## BaSiO3 in R-3m, +1.5% biaxial strain in the (0001) plane, other dimensions held
HSE results
calculated direct band gap: 5.248 eV
hole conductivity effective mass (directional harmonic mean): 1.804 m0
mean in-plane stress σ_∥ (positive = tensile): 5.131 GPa

## baddeleyite-type hafnia
r2SCAN+SOC results
calculated direct band gap: 4.688 eV
experimental value: smallest direct gap 5.61 eV (monoclinic, powder, 300 K, diffuse reflectance)

## orthorhombic Br1 Cl1 H4 Hg2 P2 in Pmm2, no. 25
HSE06+D3(BJ) results
calculated direct band gap: 3.666 eV

## trigonal Hf2 N2 S1 in P-3m1, no. 164
HSEsol results
calculated direct band gap: 2.888 eV

## orthorhombic Au2 Se4 Si1 Sr1 in I222, no. 23, (010) face, 11.6 Å thick film
HISS results
calculated direct band gap: 2.501 eV

## cubic zinc oxide in F-43m, no. 216
HSE results
calculated direct band gap: 2.386 eV
experimental value: band gap 3.27 eV (zinc blende)

## tetragonal Al1 Co2 Fe2 Ga1 Ti2 in P-4m2, no. 115, lattice parameters set to Ti2Fe2Ir2AlGa values
TPSS results
remark: doubtful: the gap is so narrow that the bands may be crossed or inverted
calculated direct band gap: 0.041 eV

## monoclinic tellurium dioxide in C2, no. 5
HSE06+D3(BJ) results
calculated direct band gap: 3.962 eV
experimental value: TeO2 (alpha-TeO2 (paratellurite), P41212): smallest direct gap 3.79 eV (powder, diffuse reflectance spectroscopy)

## chalcopyrite beryllium silicon nitride in I-42d, no. 122, +2% isotropic strain within the (110) plane
mBEEF results
calculated direct band gap: 4.367 eV

## monoclinic Hg1 Na1 Se1 in C2/m, no. 12
r²SCAN results
calculated direct band gap: 1.759 eV

## HgSiAsH in P3m1, on the lattice of HgSiPH
LDA results
calculated direct band gap: 1.348 eV

## monoclinic In1 P1 Rb1 in C2/m, no. 12, (010) face, 10.4 Å thick film
HSE results
calculated direct band gap: 1.098 eV